DFT results

We ran HSE06 on C_O in trigonal BaGe4O9 (barium tetragermanate) (P321) (6g site at (0.25, 0.51, 0.33)) (remark: further charges may be stable; The perfect crystal gains by a distortion that a defect or a carrier set off in another calculation, so it is probably unstable at 0 K, and these numbers are for the undistorted form) and found that its (+4/+2) charge transition level above the VBM is 2.21 eV, its (+4/+2) charge transition level below the CBM is 3.05 eV, its (+2/0) charge transition level above the VBM is 2.68 eV, its (+2/0) charge transition level below the CBM is 2.58 eV, its (0/-1) charge transition level above the VBM is 4.19 eV and its (0/-1) charge transition level below the CBM is 1.07 eV. When MoO(SO4) (P-1) is calculated with r²SCAN+U, the EFG V_zz (S) is -1.43 ×10²¹ V/m², the EFG asymmetry parameter η at the S site is 0.83, the magnitude of e²qQ/h at the S site is 2.41 MHz and the S NQR frequency ν_NQR (highest line) is 1.34 MHz. When Pt3P2S8 (P-3m1) is calculated with r²SCAN shifted to the HSE06 gap+SOC, the refractive index extrapolated to infinite wavelength is 2.51, the electronic dielectric constant is 6.29, the refractive index at 589 nm is 2.69, the optical birefringence (λ → ∞) is 0.142, the optical birefringence at 589 nm is 0.134 and the direct absorption onset at α = 1 μm⁻¹ is 2.95 eV. We ran r²SCAN on tetragonal CdCuF4 (I4/mcm) and found that its cell volume per atom is 12.2 Å³/atom. In experiments on it, the volume is 12.21 Å³/atom (293 K, diffraction).